Calculated properties

We ran a Pourbaix diagram (r²SCAN, with tabulated energies of ions and oxides) on U5N4S in #166 (pH: 7) and found that its ΔG_pbx (pH 7, 0 V) is 1.92 eV per atom, its fraction of non-O, non-H atoms dissolved or released as gas at pH 7 and 0 V is 50 % and its Pilling–Bedworth ratio for the O-containing solids formed at pH 7 and 0 V is 1.3.

When the Ba-Al compound BaAl3 in #119 (pH: 7) is calculated with a Pourbaix diagram (r²SCAN, with tabulated energies of ions and oxides), the ΔG_pbx (pH 7, 0 V) is 4.50 eV per atom and the fraction of non-O, non-H atoms dissolved or released as gas at pH 7 and 0 V is 25 %.